Calculated properties

Formula	Symmetry	System	Method	Remark	Result	measured
delta-tungsten mononitride	P-6m2	-	TPSS	-	density of states within about 0.2 eV of the Fermi level 0.513 states/eV per atom; mean Fermi velocity 7.080 10⁵ m/s	-
BaY2S3	P-3m1	Ta substituting for Y, 1 in 8	hybrid DFT (HSE06)	-	substitution energy 4.3 eV	-
cubic NaWO3	-	-	hybrid DFT (HSE06)	-	sizes of the largest moments within atomic spheres (W) 0.11 μB	-
Ca2Rh4InAs3	P-4m2	-	DFT (r2SCAN)	-	width of hyperbolic range 0.00 eV; mean interband ε2 from 800 to 2500 nm 40	-
Mn4FeZnN2	P-6m2	-	DFT (r2SCAN)	-	electrons per atom (filled shells, Mn 3d) 5.5; band centre from the Fermi level (filled shells, Mn 3d) -3.13 eV; electrons per atom (filled shells, Fe 3d) 6.6; band centre from the Fermi level (filled shells, Fe 3d) -2.84 eV; electrons per atom (filled shells, Zn 3d) 10; band centre from the Fermi level (filled shells, Zn 3d) -7.60 eV	-
Fe3PtPdNi7	Pmmm	under +1.8% shear between [010] and [001]	SevenNet-l3i5 (machine-learned potential)	-	energy relative to the unstrained cell 1.207 meV/atom; shear stress 1.808 GPa	-
bilayer TiVSe4	-	-	r²SCAN+rVV10	this method failed a lab check: work of separation	work of separation 0.346 J/m²	-
TmAgTe2	P-421m	electrons	r²SCAN + spin-orbit coupling	The undoped crystal's own electrons and holes change the coefficient by 10 μV/K or more up to 10¹⁸ per cm³ at 900 K, and the second set's often at heavier doping and lower temperature too. Those values hang on the gap, and on giving electrons and holes the same relaxation time. r2SCAN usually makes a gap too narrow. In the DFT code and without spin-orbit coupling, HSE06 gives these bands a gap of 1.40 eV	highest power factor over relaxation time (300 K) 8.6 ×10¹⁰ W/(m K² s); highest power factor over relaxation time (600 K) 34 ×10¹⁰ W/(m K² s); highest power factor over relaxation time (900 K) 65 ×10¹⁰ W/(m K² s)	-
m-zirconium(IV) oxide	-	defect pair of yttrium substituting for zirconium and carbon substituting for oxygen	DFT (r2SCAN)	the host may rearrange around C_O(+4)	binding energy (positive if they attract) (C_O(+4) + Y_Zr(-1) → C_O–Y_Zr(+3)) 1.16 eV	-
ordered Hf0.5Ti0.5S2	C2/m	-	r²SCAN+rVV10	-	vibrational free energy (50 K) 41 meV/atom; vibrational free energy (100 K) 38 meV/atom; vibrational free energy (200 K) 23 meV/atom; vibrational free energy (298 K) -2 meV/atom; vibrational free energy (600 K) -119 meV/atom; vibrational free energy (1000 K) -332 meV/atom	-
Cu5MnO4	P21/c	-	r²SCAN+U	-	density 6.00 g/cm³; energy above competing phases 56 meV/atom	-
YAg6Si2	P4/mmm	-	DFT (r2SCAN)	-	volume 18 Å³ per atom	-
MgNi4Sn	F-43m	-	DFT (r2SCAN)	-	states at Fermi level with spin-orbit coupling 1.00 per eV per atom	-
ordered InTe0.5Se0.5	Fmmm	-	hybrid DFT (HSE06)	-	mean electron effective mass 0.49 electron masses	-
NaCd3O4	Cmmm	(201) facet	DFT (r2SCAN)	-	work function 5.1 eV	-
MgTi in contact with a-Al2O3	-	-	DFT (r2SCAN)	a learned potential made the glass	work function of the parted electrode 3.40 eV; unrelaxed work of separation 1.74 J/m²	-
Li2YGaTe4	I-4	-	DFT (LDA)	-	mean electron effective mass 0.53 electron masses	-
YNi2IrB	P4/mmm	-	DFT (r2SCAN)	-	elastic constant (C11) 291 GPa; elastic constant (C12) 117 GPa; elastic constant (C13) 95.7 GPa; elastic constant (C33) 415 GPa; elastic constant (C44) 30.7 GPa; elastic constant (C66) 42.4 GPa	-
TiNb2Mo9	Immm	-	DFT (PBEsol)	-	volume 16 Å³ per atom	-
AuSnF3	I4/mmm	-	r²SCAN+rVV10	-	volume 15 Å³ per atom	-
cubic TmAu(110) deposited on orthorhombic SrCaGe(100)	-	-	r²SCAN+rVV10	-	shortest distance across 2.89 Å; interface dipole 1.53 eV	-
a-Ga0.3Ge0.37Te0.33	-	-	r²SCAN with HSE06's shift	a learned potential made the glass	refractive index at 1550 nm 4.260	-
LiVO2	C2/m	-	r²SCAN+U	-	formation energy -2.5 eV per atom	-
Ca6PN	C2/m	-	r²SCAN+rVV10	-	mean Bader charge (Ca) 0.87 e; mean Bader charge (P) -2.31 e; mean Bader charge (N) -2.14 e	-
Fe2Co3Al	C2/m	-	DFT (PBEsol)	-	net magnetic moment 1.6 μB per atom	-
K3V2Br2F5	I4/mmm	-	r²SCAN+U shifted to the HSE06 gap	-	onset of direct absorption at 1 per μm 4.65 eV; calculated onset above band gap 0.36 eV; onset of direct absorption at 10 per μm 5.82 eV; direct absorption at 589 nm 0.00 per μm; efficiency of an ideal solar cell 0.5 μm thick by direct absorption 0.0 %	-
In3CrF6	Fm-3m	-	r²SCAN+U	-	formation energy -2.3 eV per atom	-
VNi14Cu	P4/mmm	-	r²SCAN + spin-orbit coupling	-	magnetic anisotropy constant -0.15 MJ/m³; magnetic anisotropy energy -0.012 meV per magnetic atom; spin magnetisation 0.51 T	-
NaScAs2O7	C2	-	HSE06+BSE	-	binding energy of the lowest direct exciton 1.043 eV; energy of the lowest bright exciton 4.877 eV; refractive index at 589 nm with excitons 1.881	-
Ca5As5P3	Cm	-	PET-OMAD-S+D3(BJ) (machine-learned potential)	-	shear modulus (Hill average) 38.27 GPa; Young's modulus (Hill average) 93.50 GPa; highest zone-centre vibration of the computed cell 463.3 cm⁻¹; energy of mixing from Ca5P8 and Ca5As8 in the C2/m structure -13.29 meV/atom; Poisson's ratio (Hill average) 0.222; longitudinal speed of sound in a polycrystal 5.290 km/s	-
Sr12Mn6O23	P-1	-	r²SCAN+U	-	volume 13 Å³ per atom	-
NbTe2 (niobium(IV) telluride)	P6_3/mmc	-	r²SCAN+rVV10	-	volume 28 Å³ per atom	NbTe2 (C2/m): volume 26.20 Å³/atom (diffraction)